Simulation summary

Cd3Hg2S4Te (#44) (under biaxial strain of +1.5% in the (100) plane) was studied in r2SCAN, where its atomic volume equals 27.8 Å³/atom.

Within r2SCAN+rVV10, HfK2S2Se (#63) is found to have an atomic volume of 28.8 Å³/atom.

Within r2SCAN, CoGa4NiY2 (#38) is found to have an atomic volume of 17.2 Å³/atom.

Ag2BaS3SnTe (#1) was studied in r2SCAN+rVV10, where its atomic volume equals 26.8 Å³/atom.

AgCaITe (#166) was studied in LDA, where its atomic volume equals 30.4 Å³/atom.

Within r2SCAN+U, AgBr8NpTl2 (#10) is found to have an atomic volume of 35.6 Å³/atom.

CoFe2 (#123) was studied in r2SCAN, where its atomic volume equals 11.5 Å³/atom.

CrZrSe3 (R-3) was studied in r2SCAN, where its atomic volume equals 22.6 Å³/atom.

boron phosphide (#166) was studied in PBEsol, where its atomic volume equals 11.6 Å³/atom. Experimentally, BP (F-43m) has a volume of 11.68 Å³/atom (diffraction).

Within r2SCAN, MoW3Se12 (R-3) is found to have an atomic volume of 22.3 Å³/atom.

Within MACE-MPA-0 (machine-learned potential), Nb3Pt2V3 (#155) is found to have an atomic volume of 15.8 Å³/atom.

AlNi5Pb2 (#139) was studied in r2SCAN, where its atomic volume equals 16.1 Å³/atom.